First-principles data

hybrid DFT (HSE06) gives a Ge dopant on an O site (5-fold site) in yttrium monoaluminate perovskite (1 in 24) a computed widest DOS gap near the Fermi level EF of 2.330 eV and a computed HOMO-LUMO gap of 2.251 eV.
hybrid DFT (HSE06) gives a neutral In antisite on the Al site (site 4 of 4) in InAl4P4Sb (R3m) (40-atom cell) a computed widest DOS gap near the Fermi level EF of 0.963 eV and a computed HOMO-LUMO gap of 0.963 eV.
hybrid DFT (HSE06) predicts that a Nb dopant on a Zr site in Tl2ZrBr6 (R-3) (1 in 4) (remark: doubtful) has a computed widest DOS gap near the Fermi level EF of 1.577 eV.
GFN1-xTB (tight binding) predicts that a Ru dopant on a Si site (site 5 of 5) in carborundum (P3m1) (1 in 20) has a computed widest DOS gap near the Fermi level EF of 0.789 eV and a computed HOMO-LUMO gap of 0.789 eV. In the lab, undoped SiC (phase not stated) shows a band gap of 3.25 eV.
hybrid DFT (HSE06) gives an As dopant on a Se site (site 2 of 2) in Pb7S3Se2Te2 (P1) (1 in 4) a computed widest DOS gap near the Fermi level EF of 0.547 eV and a computed HOMO-LUMO gap of 0.000 eV.
HISS predicts that a Mo dopant on a Zn site in wurtzite zinc telluride (P63mc) (1 in 18) (remark: doubtful: a missing or small moment may come from starting with too little spin, or none) has a computed widest DOS gap near the Fermi level EF of 2.032 eV and a computed HOMO-LUMO gap of 2.032 eV. In the lab, ZnTe (P63mc) shows a band gap of 2.3 eV (nanostructure, micro-photoluminescence of single nanowires at room temperature).
SCAN gives Ga3Al2P2Sb3 (Cm) a computed widest DOS gap near the Fermi level EF of 0.748 eV and a computed HOMO-LUMO gap of 0.748 eV.
r2SCAN0 gives a neutral missing Y atom in Y2CI2 (R-3m) (35-atom cell) (remark: doubtful: differences from other cells or methods may come from unequal k-meshes, smearings or other settings) a computed widest DOS gap near the Fermi level EF of 1.640 eV and a computed HOMO-LUMO gap of 1.640 eV.
hybrid DFT (HSE06) predicts that RbKFe2Se4 (C2) has a computed widest DOS gap near the Fermi level EF of 2.097 eV, a computed HOMO-LUMO gap of 2.097 eV and a highest spin magnetic moment among all atomic sites of 3.730 μB.
DFT-PBEsol gives an Al dopant on a Ga site (site 4 of 4) in In3Ga4P7 (R3m) (1 in 12) (remark: doubtful: it relaxed to a cell whose proportions differ from the given one's by over 8%) a computed widest DOS gap near the Fermi level EF of 0.810 eV and a computed HOMO-LUMO gap of 0.810 eV.
GW (G₀W₀@r2SCAN) gives copper(I) chromite (C2/m) a computed widest DOS gap near the Fermi level EF of 2.801 eV and a computed HOMO-LUMO gap of 2.801 eV. Experiment gives CuCrO2 (R-3m) a band gap of 3.2 eV.
DFT-PBEsol gives an In dopant on a Hg site in Cd2HgS3 (P1) (1 in 6) a computed widest DOS gap near the Fermi level EF of 0.450 eV and a computed HOMO-LUMO gap of 0.000 eV.